* MgSn2Br6(10-10) (space group P-31m), 6.2-Å-thick slab: PBEsol surface ionization energy 6.05 eV
* ordered Hf0.75Zr0.25Se2, two-dimensional (2D) nanosheet: PBEsol ionization potential 5.63 eV
* InAlSb2 (space group R3m), (11-20) surface, 6.7 Å film: HSE06 surface ionization energy 5.12 eV
* InSe, sheet: LDA ionization potential 6.14 eV
* β-Ga2O3(100) (space group C2/m), 17.9-Å-thick slab: PBE+D3 surface ionization energy 7.06 eV
* ZrO2(100) (space group Pca2_1), 8.0-Å-thick slab: HSE06@PBE surface ionization energy 8.37 eV
* VNbO4(100) (space group I-4m2), 3.9-Å-thick slab: PBE surface ionization energy 4.71 eV
* PdPtSe2S2, two-dimensional (2D) nanosheet: SCAN ionization potential 5.53 eV
* GaN, (10-10) slab, approx. thickness 11 Å, Al instead of the outermost Ga: PBE ionization potential 5.42 eV
* WSe2, two-dimensional (2D) nanosheet: PBE ionization potential 5.09 eV
* SrTiO3(010) (space group Cmcm): r2SCAN+rVV10 surface ionization energy 3.61 eV [expt.: SrTiO3 (cubic perovskite, Pm-3m): surface ionisation energy = 7.5 eV ((001) face, photoelectron spectroscopy)]
* YNbN2Br2(010) (space group P2/c): r2SCAN+rVV10 surface ionization energy 6.80 eV
* PbCdSSe(11-20) (space group R3m), 6.0-Å-thick slab: PBEsol surface ionization energy 5.01 eV
* BiPS3, two-dimensional (2D) nanosheet: LDA ionization potential 6.13 eV
* ordered Ge0.5Si0.5O2(100) (space group Cmmm), 15.3-Å-thick slab: HSEsol surface ionization energy 9.34 eV
* Ag2PdO2(001) (space group Immm): r2SCAN+rVV10 surface ionization energy 4.89 eV
* Ga2AlP2Sb, (11-20) film, about 8 Å thick (on the ordered crystal's own axes), with As for the outermost Sb: PBEsol ionization potential 5.18 eV
* Ba2ZnMoO6 (space group Fm-3m), (110) surface, 11.6 Å film: WC surface ionization energy 5.31 eV
* SnGeSe3S, sheet: PBE+D3(BJ) ionization potential 6.02 eV
* monoclinic HfO2(001) (space group P2_1/c), 13.2-Å-thick slab: PBEsol surface ionization energy 7.12 eV
* InAlO3(100) (space group C2/m), 12.8-Å-thick slab: PBE surface ionization energy 6.64 eV
* InGaS3(010) (space group Cc), 10.0-Å-thick slab: HSE06@PBE surface ionization energy 6.22 eV
* hexagonal GaS, two-dimensional (2D) nanosheet, 2 monolayers: HSE06@PBE surface ionization energy 6.49 eV [expt.: GaS (P63/mmc): surface ionisation energy = 6.5 eV (ultraviolet photoemission in ultrahigh vacuum)]
* SnTe, two-dimensional (2D) nanosheet, uniaxial strain of -1.5% in the sheet plane, transverse to the shortest primitive vector: PBEsol (remark: doubtful: the k-points may have missed a band edge, or a crossing of bands) ionization potential 3.92 eV